Calculated properties

When Pt substituting for Ni (8-fold site) in Ti3Ni4 (R-3) (6.25% Pt) is calculated with DFT (PBE), the unit cell dimension a is 11.31 Å, the cell length c is 5.084 Å, the mean dopant–neighbour distance over the 8 closest atoms is 2.604 Å and the lattice volume change on a per-atom basis is 1.630 %.
When cristobalite-type BAsO4 (at 2.5 GPa) is calculated with DFT (PBEsol), the unit cell dimension a is 4.416 Å, the cell length c is 6.786 Å, the mass density is 3.757 g/cc, the mean nearest-neighbor separation is 1.509 Å, the shortest As nearest-neighbour distance is 1.711 Å and the longest As–neighbour distance in the first coordination sphere is 1.711 Å. When BAsO4 (H0_7, I-4) at ambient pressure is measured, a = 4.468, c = 6.81 Å. When BAsO4 (I-4) at ambient pressure is measured, the density is 3.64 g/cm³.
We ran PBE+D3(BJ) on Sn2SSe3 (Pm, #6) and found that its unit cell dimension a is 5.959 Å, its lattice constant b is 3.800 Å, its cell length c is 6.572 Å, its mass density is 5.649 g/cc, its mean nearest-neighbor separation is 2.667 Å and its β (conventional cell) is 90.01 deg.
When Nowotny–Juza LiZnP is calculated with DFT (PBEsol), the unit cell dimension a is 5.686 Å, the mass density is 3.731 g/cc and the mean nearest-neighbor separation is 2.462 Å. Experiment gives it a = 5.76 Å (filled zincblende).
When GaAlN2 (R3m, #160) is calculated with DFT (PBEsol), the unit cell dimension a is 3.140 Å, the cell length c is 15.38 Å, the mass density is 4.730 g/cc and the mean nearest-neighbor separation is 1.906 Å.
We ran r2SCAN+rVV10 on a two-dimensional (2D) nanosheet of BP (two layers, turned 180°, B over B) and found that its unit cell dimension a is 3.199 Å, its mean nearest-neighbor separation is 1.847 Å, its thickness excluding van der Waals radii is 3.689 Å and its centre-to-centre interlayer spacing is 3.689 Å.
When Li4ScMn3O8 (C2/m) is calculated with PBE+U, the unit cell dimension a is 10.23 Å, the lattice constant b is 6.162 Å, the cell length c is 6.113 Å and the β (conventional cell) is 126.3 deg.
We ran DFT (PBE) on Co-site Cu in Fe2CoNi (P4/mmm, #123) (12.5% Cu) and found that its unit cell dimension a is 2.923 Å, its cell length c is 5.414 Å, its mean dopant–neighbour distance over the 14 closest atoms is 2.640 Å and its lattice volume change on a per-atom basis is 0.299 %.
When delta′-NbN (P63/mmc, #194) is calculated with r2SCAN meta-GGA, the unit cell dimension a is 2.969 Å, the cell length c is 5.581 Å, the mass density is 8.332 g/cc, the mean nearest-neighbor separation is 2.210 Å and the minimum distance from Nb to any other atom is 2.210 Å. Measurements on NbN (P63/mmc) find a = 2.968, c = 5.535 Å (δ', anti-NiAs type, nominal formula, NbNx). Measurements on NbN (fcc, Fm-3m) find a density of 8.47 g/cm³.
When InGaN2 (Pmc21) is calculated with DFT (PBEsol), the unit cell dimension a is 3.339 Å, the lattice constant b is 5.844 Å, the cell length c is 5.451 Å, the mass density is 6.637 g/cc, the mean nearest-neighbor separation is 1.998 Å and the shortest interatomic distance is 1.940 Å.
We ran DFT (PBEsol) on In (I4/mmm) (at 0.5 GPa) (remark: doubtful: the cell's symmetry or starting geometry may have kept it from a lower structure) and found that its unit cell dimension a is 3.360 Å, its cell length c is 4.485 Å, its mean nearest-neighbor separation is 3.267 Å, its shortest In nearest-neighbour distance is 3.267 Å and its longest In–neighbour distance in the first coordination sphere is 3.360 Å. In experiments on In (face-centred tetragonal, I4/mmm) at ambient pressure, a = 4.594 Å (face-centred tetragonal cell).
We ran DFT (PBEsol) on YMg (R-3m, #166) and found that its unit cell dimension a is 5.317 Å, its cell length c is 6.502 Å, its mass density is 3.543 g/cc, its mean nearest-neighbor separation is 3.251 Å and its mean interatomic distance between magnesium and its 8 nearest neighbouring atoms is 3.254 Å.
When hexagonal La2O2S (P-3m1, #164) (+1.6% biaxial strain in the (0001) plane) is calculated with r2SCAN meta-GGA, the unit cell dimension a is 4.119 Å, the cell length c is 6.860 Å, the mass density is 5.631 g/cc, the mean nearest-neighbor separation is 2.516 Å, the shortest La nearest-neighbour distance is 2.380 Å and the longest La–neighbour distance in the first coordination sphere is 2.459 Å. In the lab, unstrained La2O2S (P-3m1) shows a density of 5.77 g/cm³. In the lab, unstrained La2O2S (hexagonal, P-3m1) shows a = 4.051, c = 6.943 Å.
When Lu-site Sr in MgCu2-type LuAl2 (1 in 8) is calculated with r2SCAN meta-GGA, the unit cell dimension a is 7.771 Å, the mean dopant–neighbour distance over the 16 closest atoms is 3.316 Å and the lattice volume change on a per-atom basis is 2.442 %.
We ran DFT (PBE) on Zn4SnGeSi2N8 (P1, #1) (-1% uniaxial strain along [100]) and found that its unit cell dimension a is 5.179 Å, its lattice constant b is 5.491 Å, its cell length c is 6.516 Å, its mass density is 5.566 g/cc, its mean nearest-neighbor separation is 1.865 Å and its shortest Sn nearest-neighbour distance is 2.032 Å.
We ran DFT (PBEsol) on Zr2CN (P-3m1, #164) and found that its unit cell dimension a is 3.209 Å, its cell length c is 5.507 Å, its mass density is 7.047 g/cc and its mean nearest-neighbor separation is 2.304 Å.
When Cd3HgS2Se2 (Pmm2, #25) is calculated with r2SCAN meta-GGA, the unit cell dimension a is 4.265 Å, the lattice constant b is 4.267 Å and the cell length c is 12.01 Å.
When Ta substituting for W (site 1 of 3) in W3MoO12 (P4) (1 in 6) is calculated with DFT (PBE), the unit cell dimension a is 5.356 Å, the cell length c is 8.101 Å, the mean dopant–neighbour distance over the 5 closest atoms is 1.938 Å and the lattice volume change on a per-atom basis is 2.222 %.
We ran DFT (PBEsol) on InSb and found that its unit cell dimension a is 6.522 Å, its mass density is 5.665 g/cc, its mean nearest-neighbor separation is 2.824 Å, its shortest Sb nearest-neighbour distance is 2.824 Å and its longest Sb–neighbour distance in the first coordination sphere is 2.824 Å. As measured, it has a = 6.479 Å (298 K) and a density of 5.78 g/cm³ (cubic).
When β-cristobalite SiO2 (I-42d, #122) (+1% uniaxial strain along [001]) is calculated with DFT (PBEsol), the unit cell dimension a is 4.986 Å, the cell length c is 7.426 Å, the mass density is 2.162 g/cc, the mean nearest-neighbor separation is 1.621 Å, the shortest O nearest-neighbour distance is 1.621 Å and the longest O–neighbour distance in the first coordination sphere is 1.621 Å. Measurements on unstrained SiO2 (amorphous, fused quartz glass) find a density of 2.2 g/cm³ (293 K). Measurements on unstrained SiO2 (β-cristobalite, I-42d) find a = 5.07, c = 7.17 Å.
We ran DFT (PBEsol) on Si2CGe (Pm, #6) (+1.6% uniaxial strain along [001]) and found that its unit cell dimension a is 5.760 Å, its lattice constant b is 3.438 Å, its cell length c is 6.232 Å, its mass density is 3.789 g/cc, its mean nearest-neighbor separation is 2.056 Å and its shortest Si nearest-neighbour distance is 1.920 Å.
We ran DFT (PBEsol) on Ti (Fm-3m, #225) (at 12 GPa) and found that its unit cell dimension a is 3.937 Å, its mass density is 5.212 g/cc, its mean nearest-neighbor separation is 2.784 Å, its shortest Ti nearest-neighbour distance is 2.784 Å, its longest Ti–neighbour distance in the first coordination sphere is 2.784 Å and its relative volume change is -8.609 %. Measurements on Ti (P63/mmc) at ambient pressure find a density of 4.49 g/cm³ (given as specific gravity). Measurements on Ti (fcc, Fm-3m) find a = 4.02 Å (film, nanostructure, nanocrystalline, initial growth stage, ion-beam sputtered).
When zinc-blende GaAs (F-43m) (at 6 GPa) is calculated with DFT (PBEsol), the unit cell dimension a is 5.525 Å, the mass density is 5.698 g/cc, the mean nearest-neighbor separation is 2.392 Å, the shortest Ga nearest-neighbour distance is 2.392 Å, the longest Ga–neighbour distance in the first coordination sphere is 2.392 Å and the relative volume change is -7.078 %. Experiment gives GaAs (F-43m) at ambient pressure a = 5.65 Å (300 K) and a density of 5.3169 g/cm³ (single crystal, 298 K).
When AlB2-type HfB2 (at 2.5 GPa) is calculated with DFT (PBEsol), the unit cell dimension a is 3.119 Å, the cell length c is 3.433 Å, the mass density is 11.49 g/cc, the mean nearest-neighbor separation is 2.030 Å, the shortest Hf nearest-neighbour distance is 2.488 Å and the longest Hf–neighbour distance in the first coordination sphere is 2.488 Å. As measured, HfB2 (P6/mmm) at ambient pressure has a density of 11.2 g/cm³ (ceramic, bulk density). As measured, HfB2 (ZrB2 type, hexagonal, P6/mmm) at ambient pressure has a = 3.141, c = 3.47 Å (X-ray diffraction).
We ran DFT (PBEsol) on Ti2AlC MAX phase (at 5 GPa) and found that its unit cell dimension a is 3.007 Å, its cell length c is 13.47 Å, its mass density is 4.241 g/cc, its mean nearest-neighbor separation is 2.263 Å, its shortest Ti nearest-neighbour distance is 2.075 Å and its longest Ti–neighbour distance in the first coordination sphere is 2.075 Å. When Ti2AlC (211 MAX phase, P63/mmc) at ambient pressure is measured, the density is 4.1 g/cm³. When Ti2AlC (P63/mmc) at ambient pressure is measured, a = 3.058, c = 13.649 Å (polycrystal).
We ran DFT (PBEsol) on antifluorite K2Se (Fm-3m) (at 4 GPa) and found that its unit cell dimension a is 7.199 Å, its mass density is 2.799 g/cc, its mean nearest-neighbor separation is 3.117 Å, its shortest K nearest-neighbour distance is 3.117 Å, its longest K–neighbour distance in the first coordination sphere is 3.117 Å and its relative volume change is -14.51 %. Experiment gives K2Se (antifluorite, Fm-3m) at ambient pressure a = 7.692 Å. Experiment gives K2Se (cubic, Fm-3m) at ambient pressure a density of 2.29 g/cm³ (298 K).
When Al substituting for Ga (3-fold site) in Ga2CS (Cm) (under +3.6% of biaxial strain in the (10-10) plane (on the ordered crystal's own axes), 1 in 16) is calculated with DFT (PBEsol), the unit cell dimension a is 5.957 Å, the lattice constant b is 3.625 Å, the cell length c is 6.355 Å, the mean dopant–neighbour distance over the 3 closest atoms is 2.037 Å and the lattice volume change on a per-atom basis is -0.202 %.
When TiMoC (P3m1, #156) is calculated with DFT (PBEsol), the unit cell dimension a is 2.986 Å, the cell length c is 4.776 Å, the mass density is 7.015 g/cc and the mean nearest-neighbor separation is 2.100 Å.
We ran rev-vdW-DF2 on WMoSe4 (P-6m2) and found that its unit cell dimension a is 3.301 Å, its cell length c is 13.14 Å, its mass density is 7.981 g/cc, its mean nearest-neighbor separation is 2.535 Å and its mean interatomic distance between selenium and its 3 nearest neighbouring atoms is 2.535 Å.
When Nb4NiSi (P4/mcc) is calculated with DFT (PBEsol), the unit cell dimension a is 6.163 Å and the cell length c is 4.924 Å.
We ran DFT (PBE) on W-site Re (next to 6 Ge and 4 Si) in WSiGe (Pmmn, #59) (1 in 8) and found that its unit cell dimension a is 3.276 Å, its lattice constant b is 8.058 Å, its cell length c is 6.593 Å, its mean dopant–neighbour distance over the 10 closest atoms is 2.697 Å and its lattice volume change on a per-atom basis is -0.295 %.
When L12 LaSn3 (Pm-3m, #221) is calculated with DFT (PBEsol), the unit cell dimension a is 4.731 Å, the mass density is 7.761 g/cc and the mean nearest-neighbor separation is 3.346 Å. As measured, it has a = 4.769 Å.